When Cd6S2SeTe3 [P3m1] is calculated with r²SCAN, the effective mass of electrons is 0.10 m₀.
When monoclinic Pt5Se7Te3 [Cm, monoclinic] is calculated with r2SCAN+D3(BJ), the length of lattice vector a is 12.24 Å, the lattice parameter b is 3.836 Å, the c is 14.25 Å, the mass per unit volume is 9.683 g/cm³, the average nearest-neighbor distance ⟨dNN⟩ is 2.555 Å and the lattice angle β of the conventional cell is 101.6 degrees.
When monoclinic Na2OsBr6 [P21/c, monoclinic] is calculated with r2SCAN+rVV10, the Os 5d PDOS per atom integrated over occupied states is 6.3, the band center ε_5d − E_VBM of occupied Os states is -3.18 eV, the Br 4p PDOS per atom integrated over occupied states is 5.4 and the band center ε_4p − E_VBM of occupied Br states is -2.75 eV.
As measured, unstrained Mo3Si (Pm-3n) has a volume of 14.61 Å³/atom (diffraction). When A15 Mo3Si [Pm-3n] (-3% uniaxial strain along [001]) is calculated with PBEsol, the atomic volume is 14.1 Å³/atom.
We ran r2SCAN+U on Ba2CoO4 [Cmcm] and found that its average Bader volume of Ba is 25.8 Å³, its average Bader volume of Co is 9.2 Å³ and its average Bader volume of O is 17.3 Å³.
When rhombohedral Al2O3 (01-12) covered by ZnSb2O6 (101) is calculated with r2SCAN+rVV10, the separation work is 1.54 J m-2, the shortest distance across the interface is 1.78 Å and the interfacial dipole shift is 0.98 eV.
We ran r2SCAN+rVV10 on Y2PTe [R-3m] and found that its atomic volume is 25.7 Å³/atom.
When tetragonal Ag2CdSiO4 [I-4, tetragonal] is calculated with r2SCAN + SOC (remark: The undoped crystal's own electrons and holes change the coefficient by 10 μV/K or more up to 10¹⁸ per cm³ at 300 K, up to 10¹⁹ at 600 K and up to 10²⁰ at 900 K, and the second set's often at heavier doping and lower temperature too. Those values, of which some even have their sign reversed, hang on the gap, and on giving electrons and holes the same relaxation time. r2SCAN usually makes a gap too narrow. HSE06 gives these bands a gap of 1.24 eV), the intrinsic conductivity per unit relaxation time (σ/τ) at room temperature is 0.014 ×10¹⁸ per Ω m s, the intrinsic conductivity per unit relaxation time (σ/τ) at T = 600 K is 0.38 ×10¹⁸ per Ω m s and the intrinsic conductivity per unit relaxation time (σ/τ) at T = 900 K is 1.5 ×10¹⁸ per Ω m s.
When chi-phase Sc5Re24 is calculated with r²SCAN, the average Bader volume of Sc is 9.6 Å³ and the average Bader volume of Re is 17.0 Å³.
We ran r2SCAN+rVV10 on rhombohedral K3GdBr3Cl3 [R3, rhombohedral] and found that its m(Gd) is 6.95 Bohr magnetons.
When CsRb2MgF5 [Immm] is calculated with r²SCAN, the atomic volume is 18.6 Å³/atom.
When GdMgCuAs2 [P3m1] is calculated with r²SCAN, the E(VB) − E(VB−1) in the spin channel of the valence-band maximum is 0.00 eV.
When tetragonal ScCu2 [I4/mmm, tetragonal] is calculated with r²SCAN, the magnetization M is 0.00 μB/atom.
We ran r²SCAN on Sr2Al3Si [R-3m] and found that its volume-specific absorption cross-section σ_abs/V of a small sphere in H₂O (400–700 nm) is 16 μm²/μm³ and its volume-specific absorption cross-section σ_abs/V of a small sphere in H₂O (700–1350 nm) is 4.3 μm²/μm³.
When the neutral Al vacancy in rhombohedral Ba2GaAl [R3m, rhombohedral] (28-atom cell, chemical potentials of the pure elements) is calculated with HSE06 (remark: doubtful: it includes the strain energy of another functional's geometry), the defect formation enthalpy ΔHf is 1.70 eV.
We ran r²SCAN on orthorhombic ScNpO4 [Cmmm, orthorhombic] and found that its effective mass of holes in the c direction is 4.2 m₀.